First-principles data

According to PET-OMAD-S (machine-learned potential), Pb₇S₅Se₂ (space group R3m, #160) has a minimum optical phonon frequency ω_min at the Γ point (imaginary modes negative) of 24.01 1/cm.

According to GFN1-xTB (tight binding), In₆P₄SbAs (space group Cm, #8) has an atomic volume of 27.9 A^3/atom.

At the r2SCAN+rVV10 level, L12 ScRh₃(100) grown on bcc Nb(110) shows an ideal work of separation of 5.82 J m⁻², a shortest interatomic distance across the interface of 2.51 Å and a work function difference (ScRh₃ minus Nb) of 0.26 eV.

At the r²SCAN level, ScTi2Ni2 (space group P4/mbm) shows a mean Bader basin volume V_Bader of Sc of 12.7 Å3, a mean Bader basin volume V_Bader of Ti of 11.8 Å3 and a mean Bader basin volume V_Bader of Ni of 19.9 Å3.

According to HISS, Rb2ZnCl2Br2 (space group I4/mmm) has an effective mass of electrons of 0.46 m0.

At the r²SCAN level, the 193Ir Mössbauer spectrum of CaNiIrSi2 (space group I-4m2) shows an Ir Mössbauer isomer shift with respect to iridium metal of 0.53 mm/s.

At the r²SCAN level, GaAl₃O₆ (100) (space group P1̄, #2) (top layer 2 O, then 2 Al) shows a γ_surf of 1.70 J m⁻².

At the r2SCAN with hybrid band edges level, amorphous Zr0.6Al0.4O1.31N0.33 on GaN (remark: a learned potential made the glass) shows a valence-edge offset (barrier for holes) of 0.302 eV.

At the r²SCAN level, LaSc₂Pd₄Al (space group R3̄m, #166) shows a Pd 4d electron count per atom (filled states) of 9.3, a palladium 4d band centre (filled states only, Fermi level at zero) of -3.60 eV, an Al 3p electron count per atom (filled states) of 2.4 and an aluminum 3p band centre (filled states only, Fermi level at zero) of -3.39 eV.

According to r²SCAN, La3Fe7Ga2 (space group R-3m) (remark: metallic, and in good metals electrons carry most of the heat) has a Pugh's ductility index (B/G) of 2.13, a longitudinal acoustic velocity of 4.25 km/s, a transverse sound velocity of 2.28 km/s, a mean sound velocity v_m of 2.55 km/s, a Debye characteristic temperature of 292 K and a κ_min of 0.73 W/m·K.

According to r2SCAN+rVV10, CaLaAgTe₃ (space group P2₁/m, #11) has a Pugh's ductility index (B/G) of 1.86, a longitudinal acoustic velocity of 3.45 km/s, a transverse sound velocity of 1.93 km/s, a mean sound velocity v_m of 2.15 km/s, a Debye characteristic temperature of 203 K and a κ_min of 0.41 W/m·K.

According to r²SCAN, CsBiMo₂O₈ (space group P3̄, #147) has an absolute value of eQV_zz/h at the bismuth nucleus of 34.3 MHz, a highest ν_NQR(Bi) of 5.72 MHz, a principal EFG component V_zz at the Mo site of 1.64 ×10²¹ V/m², an asymmetry parameter η of the Mo EFG tensor of 0.00, an absolute value of eQV_zz/h at the molybdenum nucleus of 0.872 MHz and a highest ν_NQR(Mo) of 0.262 MHz.

At the r2SCAN+U level, Sr₂HfVO₆ (space group C2/m, #12) shows an incompressibility of 174 GPa.

At the r2SCAN+rVV10 level, C₂₀H₁₈N₄ (space group P1̄, #2) shows an atomic volume of 9.2 A^3/atom. As measured, it has a volume of 9.66 Å³/atom (110 K, diffraction).

At the r2SCAN+rVV10 with HSE06 band edges level, a vacancy on the As sublattice in As₂SeS₂ (space group P2₁/c, #14) (4e position (0.29, 0.67, 0.98), grown under conditions most conducive to this defect) shows an energy of formation for net charge -3 with the electron chemical potential at the VBM of 5.28 eV.

At the r2SCAN+rVV10 with HSE06 band edges level, a film of RuAl(110) on layered boron nitride-type BN(0001) shows an n-type Schottky barrier of 3.02 eV.

According to r²SCAN, Ba₄ZnIr₃O₁₂ (space group R3̄m, #166) has a Néel temperature of 50 K, a T_ord (mean field) of 159 K, a spin wave (SW) bandwidth W_SW of 31 meV, a maximum magnon velocity v_max of 22 km/s and a magnon velocity (minimum) of 10 km/s.

According to MACE-MPA-0 (machine-learned potential), Ti2TaAl3 (space group P2/m) has a minimum optical phonon frequency ω_min at the Γ point (imaginary modes negative) of 97.83 1/cm.

According to r²SCAN, V₅CrAl₂ (space group I4/mmm, #139) has an incompressibility of 155 GPa.

According to r²SCAN, La₂CoGaSn (space group P4/mmm, #123) has a mean Bader basin volume V_Bader of La of 23.8 Å3, a mean Bader basin volume V_Bader of Co of 16.7 Å3, a mean Bader basin volume V_Bader of Ga of 22.5 Å3 and a mean Bader basin volume V_Bader of Sn of 40.9 Å3.

At the HSE12s level, Ag₂TeCl₆ (space group R3, #146) (33% unlike-species pairs, R3 ordering) (remark: doubtful: a label or description may not fit the structure that was computed) shows a calculated bandgap energy of 2.10 eV.

At the r²SCAN level, Mo5GeB2 (space group I4/mcm) shows an incompressibility of 272 GPa.

According to r²SCAN, Ru₂WGa (space group Fm3̄m, #225) has a L* value of 79, a CIELAB a* (+ red, − green) of 0.00, a yellowness (b*) of -4 and a chroma in the CIE L*a*b* colour space of 4.

At the r2SCAN+rVV10 level, BaYbMgAs₂ (space group Cmc2₁, #36) shows a formation enthalpy of -1.31 eV/atom.